DFT-r2SCAN run on RuSi4P4 [P1] finished: shortest Si–P bond length = 2.22 Å, shortest Ru–Si bond length = 2.34 Å
DFT-r2SCAN run on La2Au4ZnAl3 [P-4m2] finished: interband ε2 at 3 eV = 6.6, interband ε2 at 5 eV = 8.2
r2SCAN+rVV10 run on C8H20N6NiS2 [P-1] finished: hydrogen 1s occupation number per atom = 0.6, H 1s-band center vs. VBM (occupied states) = -6.31 eV, sulfur 3p occupation number per atom = 4.4, S 3p-band center vs. VBM (occupied states) = -2.91 eV
DFT-r2SCAN run on W3HfRb2O12 [R-3m] finished: oxygen 2p occupation number per atom = 4.9, O 2p-band center vs. VBM (occupied states) = -2.21 eV
DFT-r2SCAN run on Sr2BiPdO6 [P21/c] finished: oxygen 2p occupation number per atom = 5.1, mean energy of the filled oxygen 2p states measured from the Fermi level = -3.03 eV
DFT (LDA) run on PtNiAl2 [P4/mmm] finished: K0 = 206 GPa
r2SCAN+rVV10 run on BiCsGeS4 [P21/c] finished: mh* (∥ b) = 1.3 mₑ, valence-band hole effective mass at an angle of 5° to a = 3.2 mₑ, valence-band hole effective mass at an angle of 5° to the reciprocal axis c* = 7.0 mₑ
DFT-r2SCAN run on VCa5O6 [C2/m], +2% uniaxial strain along [010], other dimensions held (remark: not the ground state) finished: maximum atom-resolved spin moment = 2.418 μB, strain energy Es = 3.658 meV/atom, σ_uniaxial (tensile > 0) = 4.427 GPa
r2SCAN with HSE06 band edges run on LiAsSe2 [Cc], Se on As's site finished: zero-phonon line for electron capture in charge state 0 = 0.67 eV, reorganisation energy λ for electron capture by a centre of charge 0 = 0.27 eV, mean phonon energy Eph for capture of an electron by the 0 charge state = 19 meV, lower-bound Huang-Rhys factor for capture of an electron by the defect with charge 0 = 14.1, classical electron capture barrier for charge state 0 = 0.15 eV, peak photon energy emitted if electron capture by the 0 charge state is radiative = 0.41 eV
r2SCAN with HSE06 band edges run on ZrBaO3 [R-3c], interstitial Zr, in the growth that favours it most finished: formation energy at the VBM for charge state +4 = -8.60 eV, formation energy at the VBM for charge state +3 = -5.04 eV, formation energy at the VBM for charge state 0 = 7.05 eV, formation energy at the VBM for charge state -1 = 11.29 eV
DFT-r2SCAN run on Al6Ga12Mo [R-3] finished: width of the hyperbolic frequency range = 0.00 eV, average interband ε₂ between 800 and 2500 nm = 74
r2SCAN+U+rVV10 run on CrCaCs2I6 [C2/m] finished: calculated energy band gap = 1.06 eV
r2SCAN+rVV10 run on a-Si0.64C0.26O0.1 (2.358 g/cm3) (remark: a learned potential made the glass) finished: hydrostatic pressure = -5.4 GPa
DFT-PBEsol run on hexagonal ZnSe, -1% biaxial strain in the (11-20) plane finished: minimum optical phonon frequency ω_min at the Γ point (imaginary modes negative) = 52.23 cm-1, κl,avg (300 K) = 16.62 W/m-K, lattice thermal conductivity perpendicular to the c axis at room temperature = 16.41 W/m-K, phonon thermal conductivity along the c-axis at room temperature = 17.04 W/m-K, orientation-averaged phonon thermal conductivity at room temperature for isotopically pure material = 17.38 W/m-K [expt.: unstrained ZnSe (F-43m): thermal conductivity 19 W/(m K) (300 K), thermal conductivity 18 W/(m K) (300 K, CVD material); unstrained ZnSe (cubic, F-43m): thermal conductivity 18 W/(m K) (single crystal)]
DFT-r2SCAN run on Cd4CaF10 [I4/mmm] finished: Eg (r2SCAN, no SOC) = 4.09 eV
r2SCAN with spin–orbit coupling run on Ag2GeTe2S [Cmc21], holes (remark: The undoped crystal's own electrons and holes change the coefficient by 10 μV/K or more up to 10¹⁸ per cm³ at 300 K, up to 10¹⁹ at 600 K and up to 10²⁰ at 900 K, and the second set's often at heavier doping and lower temperature too. Those values, of which some even have their sign reversed, hang on the gap, and on giving electrons and holes the same relaxation time. r2SCAN usually makes a gap too narrow. HSE06 gives these bands a gap of 0.62 eV) finished: Seebeck coefficient (1e+18 cm⁻³ doping, 300 K) = 427 μV K⁻¹, Seebeck coefficient (1e+19 cm⁻³ doping, 300 K) = 348 μV K⁻¹, Seebeck coefficient (1e+20 cm⁻³ doping, 300 K) = 160 μV K⁻¹, Seebeck coefficient (1e+21 cm⁻³ doping, 300 K) = 49 μV K⁻¹
r2SCAN+rVV10 run on C12H9BBr6MoN4O2 [P-1] finished: heat of formation = -0.05 eV atom⁻¹
r2SCAN, against HSE06's band edges run on TiCu3AgTe4 [P-43m], H at an interstitial site finished: donor level below the CBM = 1.07 eV, acceptor ionization energy = 1.04 eV, ionization energy of the deepest defect level, measured from the nearer band edge = 0.70 eV
r2SCAN-L run on B13O2 [R-3m] finished: mean atomic volume = 7.4 Å³/atom
r2SCAN with HSE06 band edges run on TeO3 [R-3c], S on O's site (remark: further charges may be stable) finished: (3+/2+) triple donor level above the valence band = 1.56 eV, (3+/2+) triple donor level below the conduction band = 1.37 eV, (2+/0) transition level above the valence band = 2.47 eV
r2SCAN+U run on NiBiLi4O6 [C2] finished: ρ = 5.71 g/cm3, ΔEf with SOC = -1.626 eV atom⁻¹
SCAN run on CdNiMg2 [Fm-3m] finished: mean atomic volume = 16.6 Å³/atom
r2SCAN+rVV10 run on hexagonal BN(0001) covered by tetragonal TaMoN(001) finished: shortest distance across the interface = 3.07 Å, dipole-induced potential shift at the interface = 0.545 eV
DFT-r2SCAN run on Y2Co14Ga3 [R3m] finished: Ga magnetic moment = -0.05 μB
HSE06+D3 run on CuBe2GaTe4 [I-42m] finished: heat of formation = -0.38 eV atom⁻¹
PBEsol+D3(BJ)+SOC run on rock-salt CdS [Fm-3m], +1% uniaxial strain along [110], other dimensions held (remark: doubtful: the gap is so narrow that the bands may be crossed or inverted) finished: calculated energy band gap = 0.07 eV [expt.: unstrained CdS (P63mc): band gap 2.58 eV (at 1.3 K)]
DFT-HSE06 run on MgLi4Cs6As28 [Fd-3m] finished: magnetization M = 0.00 μB/atom
DFT-HSE06 run on 2H-WSe2, Sb replacing W finished: (0/-) acceptor level above the valence band = 0.55 eV, (0/-) acceptor level below the conduction band = 0.97 eV
DFT-r2SCAN run on Mg6RhGa2 [P-62m] finished: width of the hyperbolic frequency range = 0.00 eV, average interband ε₂ between 800 and 2500 nm = 56
DFT-r2SCAN run on NpCu2K2S4 [C2/m] finished: mh* (∥ b) = 0.44 mₑ, effective hole mass parallel to a = 2.5 mₑ
r2SCAN+rVV10 run on ZrO4C [Pbca] finished: mean atomic volume = 10.6 Å³/atom
DFT-r2SCAN run on Sc5Si2S2 [Cmce] finished: elastic stiffness C44 = 57.7 GPa, elastic stiffness C55 = 53.5 GPa, elastic stiffness C66 = 28.8 GPa